zinc-blende cadmium sulfide, under biaxial strain of +1% in the (111) plane | DFT (PBEsol) | mean κ_lat (T = 300 K): 16.35 W m-1 K-1 | κL perpendicular to c at 300 K: 16.52 W m-1 K-1 | lattice thermal conductivity in the c direction at 300 K: 16.01 W m-1 K-1 | average κL at 300 K (isotopically pure): 17.25 W m-1 K-1 [observed: unstrained CdS (P63mc): thermal conductivity = 20 W/(m K) (283 K, handbook value), thermal conductivity = 20 W/(m K) (along c, 300 K); unstrained CdS (greenockite, P63mc): thermal conductivity = 14 W/(m K) (in the basal plane)]
zinc-blende cadmium oxide, external pressure of 6 GPa | PET-OMat-S (machine-learned potential) | mean κ_lat (T = 300 K): 11.43 W m-1 K-1 | average κL at 300 K (isotopically pure): 11.82 W m-1 K-1
Li5NBr2 (Immm) | PET-OMAD-S (machine-learned potential) | mean κ_lat (T = 300 K): 1.901 W m-1 K-1 | average κL at 300 K (isotopically pure): 1.914 W m-1 K-1
Cd3HgS4 (P-43m) | DFT (PBEsol) (remark: doubtful) | mean κ_lat (T = 300 K): 3.762 W m-1 K-1 | average κL at 300 K (isotopically pure): 3.837 W m-1 K-1